| Compound | Symmetry | Case | Functional | Remark | Result | measured |
|---|---|---|---|---|---|---|
| CuEuNdS₃ | Pnma | - | r2SCAN | - | EFG tensor eigenvalue Vzz for Eu -3.66 ×10²¹ V/m²; η of the EFG at Eu 0.35; magnitude of CQ(Eu) 79.8 MHz; highest-frequency Eu NQR line 23.4 MHz; EFG tensor eigenvalue Vzz for Cu 2.14 ×10²¹ V/m²; η of the EFG at Cu 0.25 | - |
| AuInPdTi | F4̄3m | - | r2SCAN | - | average Bader volume per Ti atom 10.6 Å^3; average Bader volume per Pd atom 19.6 Å^3; average Bader volume per Au atom 22.2 Å^3; average Bader volume per In atom 16.3 Å^3 | - |
| B₄HfNi₄Zr | Cmmm | - | HSE12s | - | D(E) averaged from about 0.4 eV below to about 0.4 eV above EF 0.362 states/eV per atom; energy relative to the composition-weighted average of HfNi₂B₂ and ZrNi₂B₂ in their I4/mmm forms 0.248 meV per atom | - |
| UCu2Si2 | I4/mmm | - | r2SCAN | - | D(E) averaged from about 0.2 eV below to about 0.2 eV above EF 0.562 states/eV per atom; spin polarization around the Fermi energy 65.72 %; maximum local spin moment 2.332 Bohr magnetons | ordered moment 2 μB (for U, neutron powder diffraction) |
| SbO2 | Pnna | - | r2SCAN | has imaginary modes; without LO-TO splitting | highest-frequency Γ mode without LO–TO splitting 822 cm^-1 | - |
| Mg₆Ni(122) | P1̄ | spin polarization neglected | r2SCAN | - | surface energy per unit area 0.8 J m⁻² | - |
| Ni2PdTiO6 | R3 | - | r2SCAN+U | - | phonon free energy Fph(50 K) 69 meV per atom; phonon free energy Fph(100 K) 68 meV per atom; phonon free energy Fph(200 K) 61 meV per atom; phonon free energy Fph(298 K) 47 meV per atom; phonon free energy Fph(600 K) -31 meV per atom; phonon free energy Fph(1000 K) -190 meV per atom | - |
| CoNiTh₂ | P2₁/m | - | r2SCAN | - | L* (CIELAB colour) 82; redness (a*) 0.00; colour coordinate b* 2; chroma C* 2 | - |
| ZrSn2C3 | Imm2 | - | PET-OMat-S (machine-learned potential) | - | average volume per atom 17 Å³ per atom | - |
| WSe₂(0001) [P6₃/mmc]/PbTiO₃(100) [Pm3̄m] stack | - | - | r2SCAN+rVV10 | - | separation work 0.49 J m⁻²; smallest cross-interface atomic separation 3.00 Å; interfacial dipole energy -0.32 eV | - |
| C₆H₉BrN₂O₆P₂ | P1̄ | - | r2SCAN+rVV10 | - | hole effective mass along a direction 15° from [011] 3.1 m_0; hole effective mass at 19° from the normal to the bc plane 16 m_0; hole effective mass along a direction 9° from [111̄] 35 m_0 | - |
| CuKS | Pnma | - | r2SCAN+SOC | - | theoretical E_gap 1.9 eV | - |
| TaVSe3 | C2/m | - | r2SCAN | - | mean V spin magnetic moment including the spin polarization it induces 1.04 Bohr magnetons | - |
| NbPd₁₄Ti | P4/mmm | - | r2SCAN | - | 3d-projected local density of states at the Fermi level per eV per titanium atom 0.68; 4d-projected local density of states at the Fermi level per eV per niobium atom 0.94; 4d-projected local density of states at the Fermi level per eV per palladium atom 0.76 | - |
| FeGe₂O₇Y | C2/m | - | r2SCAN+U | - | heat of formation -2.4 eV atom⁻¹ | - |
| Mg5Pd10Si16 | F-43m | electrons | HSE06 + spin-orbit coupling | - | S at carrier concentration 1e+18 cm⁻³ and T = 900 K -47 uV/K; S at carrier concentration 1e+19 cm⁻³ and T = 900 K -47 uV/K; S at carrier concentration 1e+20 cm⁻³ and T = 900 K -48 uV/K; S at carrier concentration 1e+21 cm⁻³ and T = 900 K -43 uV/K | - |